DFT results

r2SCAN gives monoclinic Ni₆Ba₈N₇ in C2/c, monoclinic a bulk over shear modulus of 2.40, a longitudinal sound speed of 4.07 km/s, a transverse sound speed of 2.11 km/s, a mean sound speed of 2.36 km/s, a Debye temperature of 252 K and a minimum lattice thermal conductivity of 0.59 W/(m K).
r2SCAN predicts that rhombohedral Zn₃Ni₄Nb in R3̄m, rhombohedral (remark: metallic, and in good metals electrons carry most of the heat) has a bulk over shear modulus of 4.84, a longitudinal sound speed of 5.06 km/s, a transverse sound speed of 2.04 km/s, a mean sound speed of 2.31 km/s, a Debye temperature of 297 K and a minimum lattice thermal conductivity of 0.95 W/(m K).
r2SCAN predicts that Mg4Pd5Zn in P4/mmm (remark: metallic, and in good metals electrons carry most of the heat) has a bulk over shear modulus of 2.82, a longitudinal sound speed of 4.69 km/s, a transverse sound speed of 2.30 km/s, a mean sound speed of 2.59 km/s, a Debye temperature of 310 K and a minimum lattice thermal conductivity of 0.84 W/(m K).
r2SCAN+U gives trigonal MoCdLiF₆ in P3̄1c, trigonal a bulk over shear modulus of 2.73, a longitudinal sound speed of 4.76 km/s, a transverse sound speed of 2.36 km/s, a mean sound speed of 2.65 km/s, a Debye temperature of 337 K and a minimum lattice thermal conductivity of 0.96 W/(m K).
r2SCAN gives orthorhombic MgCsH₃ a bulk over shear modulus of 1.28, a longitudinal sound speed of 3.73 km/s, a transverse sound speed of 2.31 km/s, a mean sound speed of 2.55 km/s, a Debye temperature of 293 K and a minimum lattice thermal conductivity of 0.69 W/(m K).
r2SCAN+rVV10 predicts that monoclinic C₆H₆CuN₂O₄ in C2/c, monoclinic has a bulk over shear modulus of 2.37, a longitudinal sound speed of 4.44 km/s, a transverse sound speed of 2.31 km/s, a mean sound speed of 2.58 km/s, a Debye temperature of 361 K and a minimum lattice thermal conductivity of 1.1 W/(m K).
r2SCAN+rVV10 gives Cs6PbS4 in P63mc a bulk over shear modulus of 2.83, a longitudinal sound speed of 2.39 km/s, a transverse sound speed of 1.17 km/s, a mean sound speed of 1.32 km/s, a Debye temperature of 115 K and a minimum lattice thermal conductivity of 0.23 W/(m K).
r2SCAN predicts that Mg2Pt9Ag in P4/mmm (remark: metallic, and in good metals electrons carry most of the heat) has a bulk over shear modulus of 2.88, a longitudinal sound speed of 4.22 km/s, a transverse sound speed of 2.06 km/s, a mean sound speed of 2.31 km/s, a Debye temperature of 277 K and a minimum lattice thermal conductivity of 0.75 W/(m K).
r2SCAN gives orthorhombic Y₃CBi in Cmmm, orthorhombic (remark: metallic, and in good metals electrons carry most of the heat) a bulk over shear modulus of 1.54, a longitudinal sound speed of 4.45 km/s, a transverse sound speed of 2.63 km/s, a mean sound speed of 2.91 km/s, a Debye temperature of 299 K and a minimum lattice thermal conductivity of 0.64 W/(m K).
r2SCAN predicts that LaFe2GeSi in I4mm (remark: metallic, and in good metals electrons carry most of the heat) has a bulk over shear modulus of 1.80, a longitudinal sound speed of 5.27 km/s, a transverse sound speed of 2.98 km/s, a mean sound speed of 3.32 km/s, a Debye temperature of 379 K and a minimum lattice thermal conductivity of 0.92 W/(m K).
r2SCAN+rVV10 predicts that monoclinic UK₂S₃ in C2/m, monoclinic has a bulk over shear modulus of 1.72, a longitudinal sound speed of 4.09 km/s, a transverse sound speed of 2.34 km/s, a mean sound speed of 2.60 km/s, a Debye temperature of 257 K and a minimum lattice thermal conductivity of 0.54 W/(m K).
r2SCAN predicts that orthorhombic Ni₂SrGeN in Cmcm, orthorhombic (remark: metallic, and in good metals electrons carry most of the heat) has a bulk over shear modulus of 1.86, a longitudinal sound speed of 5.40 km/s, a transverse sound speed of 3.02 km/s, a mean sound speed of 3.36 km/s, a Debye temperature of 409 K and a minimum lattice thermal conductivity of 1.1 W/(m K).
r2SCAN predicts that KCo2S2 in I4/mmm (remark: metallic, and in good metals electrons carry most of the heat) has a bulk over shear modulus of 1.73, a longitudinal sound speed of 4.84 km/s, a transverse sound speed of 2.76 km/s, a mean sound speed of 3.07 km/s, a Debye temperature of 346 K and a minimum lattice thermal conductivity of 0.83 W/(m K).
r2SCAN predicts that orthorhombic Y₅AsSe₄ in Immm, orthorhombic (remark: metallic, and in good metals electrons carry most of the heat) has a bulk over shear modulus of 1.99, a longitudinal sound speed of 4.92 km/s, a transverse sound speed of 2.70 km/s, a mean sound speed of 3.01 km/s, a Debye temperature of 311 K and a minimum lattice thermal conductivity of 0.69 W/(m K).
r2SCAN predicts that cubic Tm in Fm3̄m, cubic (remark: metallic, and in good metals electrons carry most of the heat) has a bulk over shear modulus of 1.91, a longitudinal sound speed of 2.73 km/s, a transverse sound speed of 1.52 km/s, a mean sound speed of 1.69 km/s, a Debye temperature of 162 K and a minimum lattice thermal conductivity of 0.33 W/(m K). In the lab, Tm (P63/mmc) shows a longitudinal speed of sound of 3.02 km/s, a transverse speed of sound of 1.809 km/s (293 K) and a Debye temperature of 200 K.
r2SCAN gives monoclinic Ti₄CoS₈ in C2/m, monoclinic (remark: metallic, and in good metals electrons carry most of the heat) a bulk over shear modulus of 1.33, a longitudinal sound speed of 5.90 km/s, a transverse sound speed of 3.62 km/s, a mean sound speed of 3.99 km/s, a Debye temperature of 456 K and a minimum lattice thermal conductivity of 1.1 W/(m K).
r2SCAN predicts that hexagonal AlSc₆Sb₂ in P6̄2m, hexagonal (remark: metallic, and in good metals electrons carry most of the heat) has a bulk over shear modulus of 1.76, a longitudinal sound speed of 5.50 km/s, a transverse sound speed of 3.13 km/s, a mean sound speed of 3.47 km/s, a Debye temperature of 362 K and a minimum lattice thermal conductivity of 0.80 W/(m K).
r2SCAN predicts that Fe4Co in I4/m (remark: metallic, and in good metals electrons carry most of the heat) has a bulk over shear modulus of 2.17, a longitudinal sound speed of 6.08 km/s, a transverse sound speed of 3.25 km/s, a mean sound speed of 3.63 km/s, a Debye temperature of 478 K and a minimum lattice thermal conductivity of 1.4 W/(m K).
r2SCAN+rVV10 gives monoclinic In₂MgBa₂Sb₄ in C2/m, monoclinic (remark: metallic, and in good metals electrons carry most of the heat) a bulk over shear modulus of 1.97, a longitudinal sound speed of 3.24 km/s, a transverse sound speed of 1.78 km/s, a mean sound speed of 1.99 km/s, a Debye temperature of 187 K and a minimum lattice thermal conductivity of 0.38 W/(m K).
r2SCAN gives orthorhombic Ga₅Rh₆Zr in Cmmm, orthorhombic (remark: metallic, and in good metals electrons carry most of the heat) a bulk over shear modulus of 2.78, a longitudinal sound speed of 5.43 km/s, a transverse sound speed of 2.68 km/s, a mean sound speed of 3.00 km/s, a Debye temperature of 369 K and a minimum lattice thermal conductivity of 1.0 W/(m K).
r2SCAN+rVV10 gives rhombohedral Bi₂AgTeS₃ in R3̄m, rhombohedral (remark: metallic, and in good metals electrons carry most of the heat) a bulk over shear modulus of 4.47, a longitudinal sound speed of 3.31 km/s, a transverse sound speed of 1.37 km/s, a mean sound speed of 1.55 km/s, a Debye temperature of 154 K and a minimum lattice thermal conductivity of 0.37 W/(m K).
r2SCAN gives cubic AuSb in Fm3̄m, cubic (remark: metallic, and in good metals electrons carry most of the heat) a bulk over shear modulus of 3.98, a longitudinal sound speed of 3.31 km/s, a transverse sound speed of 1.44 km/s, a mean sound speed of 1.62 km/s, a Debye temperature of 169 K and a minimum lattice thermal conductivity of 0.42 W/(m K).
r2SCAN predicts that monoclinic Pd₂Co₂ZrHf₂As₄ in Pm, monoclinic (remark: metallic, and in good metals electrons carry most of the heat) has a bulk over shear modulus of 2.31, a longitudinal sound speed of 4.83 km/s, a transverse sound speed of 2.53 km/s, a mean sound speed of 2.83 km/s, a Debye temperature of 329 K and a minimum lattice thermal conductivity of 0.84 W/(m K).
r2SCAN predicts that tetragonal IrRuCa₂Si₂ in P4̄m2, tetragonal (remark: metallic, and in good metals electrons carry most of the heat) has a bulk over shear modulus of 1.45, a longitudinal sound speed of 5.11 km/s, a transverse sound speed of 3.06 km/s, a mean sound speed of 3.39 km/s, a Debye temperature of 373 K and a minimum lattice thermal conductivity of 0.85 W/(m K).